First-principles data

crystal & symmetry & system & theory & remark & result & lab value \\
\hline
Y3Mg2Rh3Zn & Amm2 & - & r²SCAN & - & E$_{hull}$ 8 meV atom⁻¹; cohesive energy E$_{c}$ 4.42 eV/atom; density of states at the Fermi level 0.49 per eV per atom; bare Sommerfeld coefficient 10.44 mJ/(mol K²); ρ$_{calc}$ 6.38 g/cm3 & - \\
Al$_{9}$Pd$_{2}$Mg$_{3}$ & Immm & - & r²SCAN & - & E$_{hull}$ 88 meV atom⁻¹; cohesive energy E$_{c}$ 3.51 eV/atom; density of states at the Fermi level 0.28 per eV per atom; bare Sommerfeld coefficient 9.1 mJ/(mol K²); ρ$_{calc}$ 3.61 g/cm3 & - \\
Zn$_{6}$AuPt$_{3}$ & P2$_{1}$/m & - & r²SCAN & - & E$_{hull}$ 48 meV atom⁻¹; cohesive energy E$_{c}$ 3.37 eV/atom; density of states at the Fermi level 0.27 per eV per atom; bare Sommerfeld coefficient 6.4 mJ/(mol K²); ρ$_{calc}$ 13.47 g/cm3; ΔE$_{f}$ with SOC -0.417 eV/atom & - \\
4H-silicon carbide (SiC) & - & initial structure: P63mc & r²SCAN & - & frequency of the lowest Γ-point optical mode (negative values denote imaginary frequencies) 200.3 cm-1; linear CTE α$_{avg}$ (300 K) 2.297 ppm/K; linear thermal expansion coefficient perpendicular to the c axis at 300 K 2.251 ppm/K; linear thermal expansion coefficient parallel to the c axis at 300 K 2.391 ppm/K; Grüneisen parameter at 300 K 0.733; C$_{p}$(300 K) 26.66 J/(mol K) & linear thermal expansion coefficient 4 10⁻⁶/K (4H), linear thermal expansion coefficient 4.2 10⁻⁶/K (4H, in the basal plane), linear thermal expansion coefficient 4.68 10⁻⁶/K (4H, along c), heat capacity 27.6 J/(mol K) (4H, 298 K); SiC (phase not stated): Grüneisen parameter 0.76 (300 K) \\
zinc-blende beryllium sulfide (BeS) & F$\bar{4}$3m & - & r²SCAN & - & volume V at T = 300 K 14.62 A^3/atom; ρ(300 K) 2.33 g/cm3; static bulk modulus B$_{0}$ 98 GPa; bulk modulus (0 K) 94 GPa; bulk modulus (300 K) 94 GPa; isobaric heat capacity at 300 K 36.6 J/(mol K) & density 2.36 g/cm³ (ZnS type), bulk modulus 105 GPa, heat capacity 34.1 J/(mol K) (298 K) \\
Ba4Sr & R-3m & - & r²SCAN & - & E$_{hull}$ 1 meV atom⁻¹; cohesive energy E$_{c}$ 2.01 eV/atom; density of states at the Fermi level 0.76 per eV per atom; bare Sommerfeld coefficient 8.90 mJ/(mol K²); ρ$_{calc}$ 3.23 g/cm3 & - \\
Nb$_{2}$TiSi$_{2}$ & P4/mbm & (001) in-plane biaxial strain of -2.25% & PBEsol+DMFT & - & Sommerfeld coefficient 3.350 mJ/(mol K²) & - \\
In$_{2}$Au$_{3}$Ge & Cmc2$_{1}$ & - & r²SCAN & - & E$_{hull}$ 94 meV atom⁻¹; cohesive energy E$_{c}$ 3.25 eV/atom; density of states at the Fermi level 0.37 per eV per atom; bare Sommerfeld coefficient 5.22 mJ/(mol K²); ρ$_{calc}$ 11.76 g/cm3; ΔE$_{f}$ with SOC -0.095 eV/atom & - \\
AgBaSe$_{2}$ & P4/nmm & - & r2SCAN+rVV10 & - & E$_{hull}$ 58 meV atom⁻¹; cohesive energy E$_{c}$ 3.91 eV/atom; density of states at the Fermi level 0.12 per eV per atom; bare Sommerfeld coefficient 1.16 mJ/(mol K²); ρ$_{calc}$ 6.39 g/cm3 & - \\
CaSc2O4 & Pnma & - & r2SCAN, harmonic & - & high-to-low edge ratio of the lowest-lying vibrational band gap at the r2SCAN level (1 if no gap opens) 1; E$_{ZPE}$ (r2SCAN) 64.9 meV atom⁻¹; harmonic vibrational entropy at 298 K from r2SCAN 121.1 J/(mol K) & - \\
Ta4ZrFe5 & P4/mmm & at 6 GPa & PBEsol+DMFT & - & Sommerfeld coefficient 72.08 mJ/(mol K²) & - \\
AlZn$_{2}$La$_{3}$ & P$\bar{3}$m1 & - & r²SCAN & - & E$_{hull}$ 32 meV atom⁻¹; cohesive energy E$_{c}$ 3.40 eV/atom; density of states at the Fermi level 1.06 per eV per atom; bare Sommerfeld coefficient 14.94 mJ/(mol K²); ρ$_{calc}$ 5.90 g/cm3 & - \\
BaSrTi2N4 & P4mm & - & r²SCAN & - & phonon contribution to the entropy (T = 50 K) 13.6 J/(mol K); phonon contribution to the entropy (T = 100 K) 48.8 J/(mol K); phonon contribution to the entropy (T = 200 K) 116.8 J/(mol K); phonon contribution to the entropy (T = 298 K) 173.6 J/(mol K); phonon contribution to the entropy (T = 600 K) 295.2 J/(mol K); phonon contribution to the entropy (T = 1000 K) 392.8 J/(mol K) & - \\
Cu$_{8}$Co$_{3}$ & C2/m & - & PBEsol+DMFT & - & Sommerfeld coefficient 95.37 mJ/(mol K²) & - \\
Rh$_{3}$Co & P6$_{3}$/mmc & - & r²SCAN & - & E$_{hull}$ 16 meV atom⁻¹; cohesive energy E$_{c}$ 5.26 eV/atom; density of states at the Fermi level 0.78 per eV per atom; bare Sommerfeld coefficient 7.32 mJ/(mol K²); ρ$_{calc}$ 11.54 g/cm3 & - \\
Pt5ZnGa2 & Cmmm & - & r²SCAN & - & E$_{hull}$ 2 meV atom⁻¹; cohesive energy E$_{c}$ 5.03 eV/atom; density of states at the Fermi level 0.14 per eV per atom; bare Sommerfeld coefficient 2.56 mJ/(mol K²); ρ$_{calc}$ 16.68 g/cm3; ΔE$_{f}$ with SOC -0.552 eV/atom & - \\
Ir2O5 & C2/c & - & r²SCAN & - & E$_{hull}$ 64 meV atom⁻¹; cohesive energy E$_{c}$ 4.82 eV/atom; density of states at the Fermi level 0.40 per eV per atom; bare Sommerfeld coefficient 6.65 mJ/(mol K²); ρ$_{calc}$ 10.41 g/cm3; ΔE$_{f}$ with SOC -0.783 eV/atom & - \\
rubidium hexafluorotitanate (Rb2TiF6) & P6$_{3}$mc & - & r²SCAN & - & phonon contribution to the entropy (T = 50 K) 43.2 J/(mol K); phonon contribution to the entropy (T = 100 K) 109.8 J/(mol K); phonon contribution to the entropy (T = 200 K) 210.6 J/(mol K); phonon contribution to the entropy (T = 298 K) 283.5 J/(mol K); phonon contribution to the entropy (T = 600 K) 427.5 J/(mol K); phonon contribution to the entropy (T = 1000 K) 539.1 J/(mol K) & - \\
GaMo$_{6}$Sb & Pm$\bar{3}$ & - & PBEsol+DMFT & - & Sommerfeld coefficient 10.720 mJ/(mol K²) & - \\
Cu$_{2}$Ni$_{3}$ & R$\bar{3}$m & under 8 GPa pressure & PBEsol+DMFT & - & Sommerfeld coefficient 47.310 mJ/(mol K²) & - \\
Pd$_{6}$TaTe & P4/mmm & - & r²SCAN & - & E$_{hull}$ 47 meV atom⁻¹; cohesive energy E$_{c}$ 4.72 eV/atom; density of states at the Fermi level 0.46 per eV per atom; bare Sommerfeld coefficient 8.64 mJ/(mol K²); ρ$_{calc}$ 12.16 g/cm3; ΔE$_{f}$ with SOC -0.358 eV/atom & - \\
Ti$_{4}$N$_{3}$ & Cmmm & -2.25% uniaxial strain parallel to [010] & PBEsol+DMFT & - & Sommerfeld coefficient 10.248 mJ/(mol K²) & - \\
MnBa$_{2}$F$_{7}$ & C2/c & - & PET-OMat, harmonic, at constant volume, on a structure that the potential relaxed and DFT didn't & - & MLIP harmonic C$_{V}$(298 K) 222 J/(mol K) & - \\
Rh4Ni & C2/m & - & PBEsol+DMFT & - & Sommerfeld coefficient 24.795 mJ/(mol K²) & - \\
Ni$_{8}$Ge$_{2}$Sb & C2/m & - & r²SCAN & - & E$_{hull}$ 71 meV atom⁻¹; cohesive energy E$_{c}$ 4.47 eV/atom; density of states at the Fermi level 0.64 per eV per atom; bare Sommerfeld coefficient 16.5 mJ/(mol K²); ρ$_{calc}$ 9.30 g/cm3; ΔE$_{f}$ with SOC -0.152 eV/atom & - \\
LiTi2O4 & P2/m & - & r2SCAN+U & - & density of states at the Fermi level 0.06 per eV per atom; bare Sommerfeld coefficient 1.05 mJ/(mol K²); ρ$_{calc}$ 3.69 g/cm3 & LiTi2O4 (Fd-3m): Sommerfeld coefficient 19.18 mJ/(mol K²) (from 8 to 20 K, from the heat capacity, on a polycrystal) \\
IZO glass (Zn:In = 62:38) & - & - & r2SCAN+rVV10 & a learned potential made the glass & vibrational entropy S$_{vib}$ at 300 K 2.81 k_B per atom; zero-point vibrational energy 57.9 meV atom⁻¹ & - \\
Al$_{9}$RhBa & P6$_{3}$/mmc & - & r²SCAN & - & E$_{hull}$ 6 meV atom⁻¹; cohesive energy E$_{c}$ 4.01 eV/atom; density of states at the Fermi level 0.38 per eV per atom; bare Sommerfeld coefficient 9.8 mJ/(mol K²); ρ$_{calc}$ 3.86 g/cm3 & - \\
CrY$_{2}$SbO$_{7}$ & Imma & - & a learned potential, quasi-harmonic to first order, at constant pressure, on a structure that the potential relaxed and DFT didn't & - & molar heat capacity C$_{p}$ at 300 K using a machine-learning force field 208 J/(mol K) & - \\
MgCu15Zn4 & P4/mmm & - & r²SCAN & - & E$_{hull}$ 14 meV atom⁻¹; cohesive energy E$_{c}$ 3.37 eV/atom; density of states at the Fermi level 0.27 per eV per atom; bare Sommerfeld coefficient 12.6 mJ/(mol K²); ρ$_{calc}$ 8.50 g/cm3 & - \\
Co$_{2}$Ti$_{2}$La & Fmmm & - & PBEsol+DMFT & - & Sommerfeld coefficient 15.405 mJ/(mol K²) & - \\
Ir$_{5}$HfSc$_{2}$B$_{2}$ & P4/mbm & - & r²SCAN & - & E$_{hull}$ 14 meV atom⁻¹; cohesive energy E$_{c}$ 7.20 eV/atom; density of states at the Fermi level 0.20 per eV per atom; bare Sommerfeld coefficient 4.7 mJ/(mol K²); ρ$_{calc}$ 14.63 g/cm3; ΔE$_{f}$ with SOC -0.948 eV/atom & - \\